First-principles data

Q: What does PBE0 give for Sn4Ge4SeSTe6 (No. 6) ((001) biaxial strain, ε = +2%)?
A: The theoretical Eg^dir is 1.173 eV.

Task: estimate the TM result for BaGaSbF(1 0 1) surface (No. 129) (8.3 Å thick film).
Answer: theoretical Eg^dir 0.854 eV

Task: estimate the HSE06 hybrid DFT result for NaAgZnSiTe4 (No. 82).
Answer: theoretical Eg^dir 2.124 eV

Task: estimate the TASK result for C16H12O2 (No. 4).
Answer: theoretical Eg^dir 3.401 eV

Q: What does PBEsol+D3(BJ) give for KAg2PSe4 (No. 121) (at the lattice parameters of KAg2PS4)?
A: The theoretical Eg^dir is 0.378 eV.

In the lab, InGaO3 (β-Ga2O3 type, C2/m) shows a band gap of 3.3 eV (approximate).
Task: estimate the DD-r²SCANH result for hexagonal InGaO3 (No. 194).
Answer: theoretical Eg^dir 4.372 eV

Task: estimate the HSE06 hybrid DFT result for InGa3P4 (No. 156).
Answer: theoretical Eg^dir 1.725 eV

Q: What does LDA (VWN) give for CsRbLi2S2 (No. 99)?
A: The theoretical Eg^dir is 2.509 eV.

Task: estimate the DD-r²SCANH+SOC result for Hg2Be5S7 (No. 119).
Answer: theoretical Eg^dir 2.232 eV

Q: What does EV93 give for Pb4CdS3Se2 (No. 107)?
A: The theoretical Eg^dir is 1.050 eV.

Q: What does r²SCAN+rVV10 give for SrCdOSe (P63mc) (on the lattice of BaCdOSe)?
A: The theoretical Eg^dir is 1.781 eV.

Q: What does DFT (PBEsol) give for Sr3HfSnO7 (No. 107) (at the lattice parameters of Ca3HfSnO7)?
A: The theoretical Eg^dir is 4.018 eV.

Task: estimate the r²SCANh result for CaHfN2 (No. 129).
Answer: theoretical Eg^dir 2.902 eV and median of the energy distribution of optical transitions 7.073 eV

In the lab, AlGa3N4 (alloy, P63mc) shows a band gap of 3.95 eV (film, 106 nm, 300 K, spectroscopic ellipsometry).
Task: estimate the HSE06 hybrid DFT result for AlGa3N4 (No. 38).
Answer: theoretical Eg^dir 3.593 eV and directionally averaged hole effective mass (harmonic mean) 0.716 mₑ

Q: What does rev-vdW-DF2 give for WMoSSe3 (No. 11)?
A: The theoretical Eg^dir is 1.210 eV.

Task: estimate the revPBE0 result for Mg2SeTe (No. 156) (at 1.5 gigapascals).
Answer: theoretical Eg^dir 3.441 eV